Computed values

Cl on O's site next to Li on Ga's site in beta-Ga2O3 (space group C2/m) was studied in HSE06 hybrid DFT (remark: the host may rearrange around Cl_O–Li_Ga(+2)), where its trap level Et − Ev (+2/+1) equals 0.65 eV and its trap depth Ec − Et (+2/+1) equals 3.54 eV.
Within r²SCAN with hybrid band edges, an a-Si0.7Ti0.3O2/monolayer MoS2 gate stack (remark: a learned potential made the glass; this method failed its lab check) is found to have a CBM of Si0.7Ti0.3O2 relative to MoS2 of 1.43 eV and a VBM of MoS2 relative to Si0.7Ti0.3O2 of 3.693 eV.
an Ag2SiS3(001)/CaO(100) heterostructure was studied in r²SCAN+rVV10 with HSE06 band edges, where its VBM of Ag2SiS3 relative to CaO equals 0.12 eV and its CBM of Ag2SiS3 relative to CaO equals -2.68 eV.
monoclinic NdGaGe2O7 (space group P21/c) was studied in r2SCAN meta-GGA, where its volume equals 12 Å^3/atom. Experimentally, it has a volume of 12.31 Å³/atom (diffraction).
Within HSE06 hybrid DFT, the (10-11) hexagonal intermetallic BaGa3 surface (space group P63/mmc) (7.3 Å film) is found to have an electronic density of states near the Fermi level (within about 0.2 eV) of 0.384 states/eV per atom.
tetragonal intermetallic ScPd9Ag2 (space group P4/mmm) was studied in r2SCAN meta-GGA, where its principal component of the electric field gradient at the scandium site equals -0.28 ×10²¹ V/m², its asymmetry parameter η of the Sc EFG tensor equals 0.00, its Sc NQCC (absolute value) equals 1.49 MHz, its highest Sc NQR frequency equals 0.319 MHz, its principal component of the electric field gradient at the silver site equals 0.49 ×10²¹ V/m² and its asymmetry parameter η of the Ag EFG tensor equals 0.00.
the Os(10-10)–monolayer WS2 interface was studied in r²SCAN+rVV10, where its ideal work of separation (unrelaxed) equals 1.641 J/m², its vertical distance between the monolayer and the surface equals 2.278 Å, its work function Φ of the contact equals 5.198 eV and its E_vac(with sheet) − E_vac(without sheet) equals -0.525 eV.
tetragonal PbAu2Cl8 (lead gold chloride) (space group I422) was studied in r²SCAN+rVV10, where its principal component of the electric field gradient at the lead site equals 6.32 ×10²¹ V/m², its asymmetry parameter η of the Pb EFG tensor equals 0.00, its principal component of the electric field gradient at the chlorine site equals 27.6 ×10²¹ V/m², its asymmetry parameter η of the Cl EFG tensor equals 0.29, its Cl NQCC (absolute value) equals 54.5 MHz and its highest Cl NQR frequency equals 27.6 MHz.
Sn on As's site in anorpiment (As2S3) (space group P-1) (site 2i at 0.06 0.14 0.33, in the growth that favours it most) was studied in r²SCAN+rVV10 with HSE06 band edges, where its formation energy (charge +1, Fermi level at VBM) equals 1.16 eV, its formation energy (charge 0, Fermi level at VBM) equals 1.22 eV and its formation energy (charge -1, Fermi level at VBM) equals 2.09 eV.
Within r²SCAN+rVV10, tetragonal La3As4 (lanthanum arsenide) (space group I4/mmm) is found to have a ρ_calc of 5.78 g/cm3, an energy relative to competing phases of 235 meV atom⁻¹, an atomisation energy per atom of 4.91 eV per atom and a DOS at the Fermi level of 0.55 per eV per atom.
Within r2SCAN meta-GGA, rhombohedral WBO3 (space group R-3c) is found to have a maximum on-site magnetic moment of 1.48 μ_B, a magnetization of 0.00 T and a FM stabilisation energy against the most favourable competing order of -49 meV per magnetic atom.
Electrons in SrSm2Al2O7 (space group I4/mmm) was studied in HSE06 hybrid DFT, where its S (300 K, doping 1e+18 cm⁻³) equals -423 μV/K, its S (300 K, doping 1e+19 cm⁻³) equals -231 μV/K, its S (300 K, doping 1e+20 cm⁻³) equals -79 μV/K and its S (300 K, doping 1e+21 cm⁻³) equals -18 μV/K.
trigonal BaNbVO6 (barium niobium vanadium oxide) (space group P3) was studied in r²SCAN shifted to the HSE06 gap, where its no(589 nm) equals 2.23 and its refractive index for 589 nm light polarised parallel to the c-axis equals 1.98.
tetragonal VPt5P (vanadium platinum phosphide) (space group P4/mmm) was studied in r2SCAN meta-GGA, where its R(450 nm) equals 61 %, its R(550 nm) equals 57 %, its R(633 nm) equals 56 % and its R(650 nm) equals 56 %.
MgMn2WO6 (space group P21/c) was studied in HSE06 hybrid DFT, where its theoretical electronic band gap equals 3.4 eV.
Within r2SCAN meta-GGA, tetragonal BaCo2P2 (barium cobalt phosphide) (space group I4/mmm) is found to have an elastic stiffness constant C11 of 187 GPa, an elastic stiffness constant C12 of 23.4 GPa, an elastic stiffness constant C13 of 63.6 GPa, an elastic stiffness constant C33 of 131 GPa, an elastic stiffness constant C44 of 50.0 GPa and an elastic stiffness constant C66 of 62.6 GPa.
Within HSE06 + spin-orbit coupling, electrons in Ba2ZnTeO6 (space group R-3m) is found to have a peak τ-scaled power factor σS²/τ at 300 K of 2.7 ×10¹⁰ W/(m K² s), a peak τ-scaled power factor σS²/τ at 600 K of 7.5 ×10¹⁰ W/(m K² s) and a peak τ-scaled power factor σS²/τ at 900 K of 13 ×10¹⁰ W/(m K² s).
Within r2SCAN meta-GGA, the (031) surface plane of orthorhombic Sr2Al6O11 (strontium aluminum oxide) (space group Pnnm) (remark: may be polar) is found to have a surface energy σ of 1.9 J/m².
Mn3Cm2Sb3O14 (space group C2/m) was studied in r²SCAN+U, where its average Bader charge of Mn equals 1.67 e, its average Bader charge of Cm equals 2.16 e, its average Bader charge of Sb equals 3.10 e and its average Bader charge of O equals -1.33 e.
rhombohedral Ca4CdF10 (calcium cadmium fluoride) (space group R-3m) was studied in r²SCAN shifted to the HSE06 gap, where its direct absorption edge (α = 1 μm⁻¹) equals 7.45 eV, its theoretical offset of the absorption onset above the band gap equals 0.51 eV, its direct absorption edge (α = 10 μm⁻¹) equals 8.19 eV, its optical absorption coefficient for vertical transitions at a wavelength of 589 nm equals 0.00 per μm and its photovoltaic efficiency limit of a 0.5 μm film from direct optical transitions equals 0.0 %.
Within r²SCAN+rVV10, hexagonal RbScO2 (rubidium scandium oxide) (space group P63/mmc) is found to have a ρ_calc of 4.67 g/cm3, an energy relative to competing phases of -48 meV atom⁻¹ and an atomisation energy per atom of 5.69 eV per atom.
orthorhombic intermetallic Ti5NbCo6 (space group Immm) was studied in r2SCAN meta-GGA, where its average Bader charge of Ti equals 1.32 e, its average Bader charge of Nb equals 0.74 e and its average Bader charge of Co equals -1.23 e.
Within r2SCAN meta-GGA, Hf2Ga (space group P63/mmc) is found to have an unscreened Drude plasma energy of 4.18 eV, a minimum unscreened plasma energy over polarizations of 3.46 eV, an energy of the lowest-lying plasmon of 17.06 eV, a solar absorptance of an opaque sample of 47 %, a visible light transmission (VLT) through a 10 nm film of 24 % and a spectral width of the hyperbolic regime of 0.00 eV.
rhombohedral PdAgN2 (palladium silver nitride) (space group R-3m) was studied in TM, where its theoretical electronic band gap equals 0.0 eV.
Ga on Ti's site in Ti2O(PO4)2 (space group P-1) (site 2i at 0.14 0.38 0.31, in the growth that favours it most) was studied in r²SCAN with HSE06 band edges (remark: further charges may be stable), where its formation energy (charge +1, Fermi level at VBM) equals 1.55 eV, its formation energy (charge 0, Fermi level at VBM) equals 1.29 eV and its formation energy (charge -1, Fermi level at VBM) equals 2.97 eV.
tetragonal Ba2CoSi2O7 was studied in r²SCAN+U, where its Pugh's ratio B/G equals 2.30, its longitudinal speed of sound equals 5.68 km/s, its shear wave velocity equals 2.98 km/s, its average speed of sound equals 3.33 km/s, its ΘD equals 400 K and its minimum phonon thermal conductivity equals 1.1 W m⁻¹ K⁻¹.
chloraluminite (AlCl3·6H2O) was studied in r²SCAN+rVV10 shifted to the HSE06 gap, where its refractive index n (λ → ∞) equals 1.56, its electronic dielectric constant equals 2.42, its optical constant n at 589 nm equals 1.57, its long-wavelength refractive-index anisotropy equals 0.064, its birefringence at 589 nm equals 0.066 and its V-number equals 61. When it is measured, the refractive index is 1.56 (trigonal, at 589 nm).
Within r²SCAN+U, orthorhombic CaMo2O4 (calcium molybdenum oxide) (space group Pmmn) (at 600 K) is found to have an a-axis lattice thermal conductivity of 4.8 W m⁻¹ K⁻¹, a κ_lat (b axis) of 3.1 W m⁻¹ K⁻¹ and a c-axis lattice thermal conductivity of 6.9 W m⁻¹ K⁻¹.
rhombohedral ordered In0.2Ga0.8P0.2As0.8 (space group R3m) was studied in GFN1-xTB (tight binding), where its volume equals 24 Å^3/atom.
Within HSE06 hybrid DFT, MnP-type VS (-0.5% biaxial strain in the (001) plane) is found to have a theoretical electronic band gap of 0.0 eV.
Within r2SCAN meta-GGA, cubic Ni3TiTe4 (nickel titanium telluride) (space group P-43m) is found to have a formation energy per atom of -0.3 eV per atom.
CoAl(110) on FePt(001) was studied in r²SCAN+rVV10, where its W_sep equals 4.49 J/m², its shortest interatomic distance across the interface equals 2.27 Å and its Φ(CoAl) − Φ(FePt) equals 0.510 eV.